DFT results

Pa1 Sn4 (I4/m) by DFT-r2SCAN -> maximum local moment m_max 0.78 Bohr magnetons, net magnetization 0.00 T, magnitude of the spin polarisation P at the Fermi energy 0.00 %, magnetic energy difference ΔE = E_other − EFM (lowest-energy other order) -9 meV per magnetic atom
NaYMnWO6 (P21) by r2SCAN+U -> maximum local moment m_max 4.16 Bohr magnetons, net magnetization 0.00 T, magnetic energy difference ΔE = E_other − EFM (lowest-energy other order) -4 meV per magnetic atom
Mo7 N16 Re1 V4 (Pmm2) by DFT-PBEsol -> maximum local moment m_max 0.52 Bohr magnetons, net magnetization 0.00 T, magnitude of the spin polarisation P at the Fermi energy 0.00 %, magnetic energy difference ΔE = E_other − EFM (lowest-energy other order) -19 meV per magnetic atom
Mn2 O5 W1 (P2₁/c) by r2SCAN+U -> maximum local moment m_max 4.18 Bohr magnetons, magnetic energy difference ΔE = E_other − EFM (lowest-energy other order) -14 meV per magnetic atom
WZn15Sn16As24N8 (P1) by DFT-r2SCAN -> maximum local moment m_max 0.36 Bohr magnetons, net magnetization 0.00 T, magnitude of the spin polarisation P at the Fermi energy 0.00 %, magnetic energy difference ΔE = E_other − EFM (lowest-energy other order) -5 meV per magnetic atom
Co2 Cu1 In1 Mn1 Si1 (R3m) by DFT-r2SCAN (remark: the magnetic order is undecided) -> maximum local moment m_max 3.42 Bohr magnetons, net magnetization 0.00 T, magnitude of the spin polarisation P at the Fermi energy 0.00 %, magnetic energy difference ΔE = E_other − EFM (lowest-energy other order) -4 meV per magnetic atom
Ca5 Ge10 Tb4 (Amm2) by DFT-r2SCAN (remark: 4f moments left out) -> maximum local moment m_max 0.06 Bohr magnetons, net magnetization 0.02 T, magnitude of the spin polarisation P at the Fermi energy 1 %
Fe1 O3 (Im3̄) by DFT-r2SCAN -> maximum local moment m_max 3.66 Bohr magnetons, net magnetization 0.00 T, magnetic energy difference ΔE = E_other − EFM (lowest-energy other order) -242 meV per magnetic atom
Bi3 Ca2 Y2 (R3̄m) by r2SCAN+rVV10 -> maximum local moment m_max 0.06 Bohr magnetons, net magnetization 0.05 T
Os4 Zr11 (Fm3̄m) by DFT-r2SCAN (remark: the magnetic order is undecided) -> maximum local moment m_max 0.10 Bohr magnetons, net magnetization 0.00 T, magnitude of the spin polarisation P at the Fermi energy 6 %, magnetic energy difference ΔE = E_other − EFM (lowest-energy other order) 0.0 meV per magnetic atom
Cu1 O1 (P4₂/mmc) by r2SCAN+U -> maximum local moment m_max 0.64 Bohr magnetons, net magnetization 0.00 T, magnetic energy difference ΔE = E_other − EFM (lowest-energy other order) -25 meV per magnetic atom [experimental value: Cu1 O1 (C2/c): ordered moment 0.6 μB (for Cu, approximate)]
Bi2Ni2S5 (C2/m) by r2SCAN+rVV10 -> maximum local moment m_max 1.40 Bohr magnetons, net magnetization 0.00 T, magnetic energy difference ΔE = E_other − EFM (lowest-energy other order) -140 meV per magnetic atom
Ti6HgTl (Pm-3) by DFT-r2SCAN -> maximum local moment m_max 0.48 Bohr magnetons, net magnetization 0.00 T, magnitude of the spin polarisation P at the Fermi energy 0.00 %, magnetic energy difference ΔE = E_other − EFM (lowest-energy other order) -7 meV per magnetic atom
Mn5 Sn1 (P6̄2m) by DFT-r2SCAN -> maximum local moment m_max 3.81 Bohr magnetons, net magnetization 0.00 T, magnitude of the spin polarisation P at the Fermi energy 0.00 %, magnetic energy difference ΔE = E_other − EFM (lowest-energy other order) -82 meV per magnetic atom
Ba1 F6 K1 Ru1 (I4̄) by DFT-r2SCAN (remark: the magnetic order is undecided) -> maximum local moment m_max 0.62 Bohr magnetons, net magnetization 0.00 T, magnetic energy difference ΔE = E_other − EFM (lowest-energy other order) -1 meV per magnetic atom
Co2 Ni3 Sb1 (P6₃/m) by DFT-r2SCAN -> maximum local moment m_max 2.06 Bohr magnetons, net magnetization 0.74 T, magnitude of the spin polarisation P at the Fermi energy 51 %, magnetic energy difference ΔE = E_other − EFM (lowest-energy other order) 60 meV per magnetic atom
Au1 Ce1 Ge1 (P6₃mc) by DFT-r2SCAN (remark: the magnetic order is undecided) -> maximum local moment m_max 1.02 Bohr magnetons, net magnetization 0.00 T, magnitude of the spin polarisation P at the Fermi energy 0.00 % [experimental value: ordered moment 1.1 μB (for Ce, neutron powder diffraction)]
ScZr2Bi (I-4) by r2SCAN+rVV10 (remark: the magnetic order is undecided) -> maximum local moment m_max 0.19 Bohr magnetons, net magnetization 0.06 T, magnitude of the spin polarisation P at the Fermi energy 23 %, magnetic energy difference ΔE = E_other − EFM (lowest-energy other order) 2 meV per magnetic atom
N1 Ni1 (F4̄3m) by DFT-r2SCAN -> maximum local moment m_max 0.42 Bohr magnetons, net magnetization 0.00 T, magnitude of the spin polarisation P at the Fermi energy 0.00 %, magnetic energy difference ΔE = E_other − EFM (lowest-energy other order) -4.4 meV per magnetic atom
Mg1 Ni1 O4 Zr1 (P2₁/c) by r2SCAN+U -> maximum local moment m_max 1.67 Bohr magnetons, net magnetization 0.00 T, magnetic energy difference ΔE = E_other − EFM (lowest-energy other order) -64 meV per magnetic atom
Ge5 Tc3 (P4̄n2) by DFT-r2SCAN -> maximum local moment m_max 0.56 Bohr magnetons, net magnetization 0.09 T, magnitude of the spin polarisation P at the Fermi energy 78 %, magnetic energy difference ΔE = E_other − EFM (lowest-energy other order) 6 meV per magnetic atom
CsFeO2 (Cmce) by DFT-HSE06 -> maximum local moment m_max 3.68 Bohr magnetons, net magnetization 0.00 T, magnetic energy difference ΔE = E_other − EFM (lowest-energy other order) -239 meV per magnetic atom [experimental value: CsFeO2 (Pbca): ordered moment 3.9 μB (for Fe, neutron powder diffraction)]
Nb2VO3 (P4/mmm) by DFT-PBEsol (remark: the magnetic order is undecided) -> maximum local moment m_max 0.23 Bohr magnetons, net magnetization 0.05 T, magnitude of the spin polarisation P at the Fermi energy 12 %, magnetic energy difference ΔE = E_other − EFM (lowest-energy other order) 1 meV per magnetic atom
Mn3Pd2Ga (C2/m) by DFT-r2SCAN -> maximum local moment m_max 4.05 Bohr magnetons, net magnetization 0.00 T, magnitude of the spin polarisation P at the Fermi energy 0.00 %, magnetic energy difference ΔE = E_other − EFM (lowest-energy other order) -27 meV per magnetic atom
Np1 O4 Th1 (P4/mmm) by r2SCAN+U (remark: the magnetic order is undecided) -> maximum local moment m_max 2.70 Bohr magnetons, net magnetization 0.42 T, magnetic energy difference ΔE = E_other − EFM (lowest-energy other order) 0.0 meV per magnetic atom
Li11 O16 P4 (P2₁/m) by DFT-r2SCAN (remark: the magnetic order is undecided) -> maximum local moment m_max 0.35 Bohr magnetons, net magnetization 0.04 T, magnetic energy difference ΔE = E_other − EFM (lowest-energy other order) 0.0 meV per magnetic atom
Mo2 N3 Y1 (I4̄m2) by DFT-r2SCAN (remark: the magnetic order is undecided) -> maximum local moment m_max 0.09 Bohr magnetons, net magnetization 0.04 T, magnitude of the spin polarisation P at the Fermi energy 10 %, magnetic energy difference ΔE = E_other − EFM (lowest-energy other order) 1 meV per magnetic atom
B3 In4 Mn12 (Im3̄m) by DFT-r2SCAN -> maximum local moment m_max 3.35 Bohr magnetons, net magnetization 1.72 T, magnitude of the spin polarisation P at the Fermi energy 33 %, magnetic energy difference ΔE = E_other − EFM (lowest-energy other order) 33 meV per magnetic atom
Mn2SiN (P63/mmc) by DFT-r2SCAN -> maximum local moment m_max 2.92 Bohr magnetons, net magnetization 0.00 T, magnitude of the spin polarisation P at the Fermi energy 0.00 %, magnetic energy difference ΔE = E_other − EFM (lowest-energy other order) -181 meV per magnetic atom
Ir2 Ni1 S4 (Fd3̄m) by DFT-r2SCAN -> maximum local moment m_max 0.89 Bohr magnetons, net magnetization 0.00 T, magnitude of the spin polarisation P at the Fermi energy 0.00 %, magnetic energy difference ΔE = E_other − EFM (lowest-energy other order) -39 meV per magnetic atom
As2 Ni4 Zr1 (P4₂/mnm) by DFT-r2SCAN (remark: the magnetic order is undecided) -> maximum local moment m_max 0.13 Bohr magnetons, net magnetization 0.07 T, magnitude of the spin polarisation P at the Fermi energy 9 %, magnetic energy difference ΔE = E_other − EFM (lowest-energy other order) 1 meV per magnetic atom
Cr1 Fe1 N4 Sc1 Y1 (C2/m) by DFT-r2SCAN -> maximum local moment m_max 3.25 Bohr magnetons, net magnetization 0.00 T, magnetic energy difference ΔE = E_other − EFM (lowest-energy other order) -182 meV per magnetic atom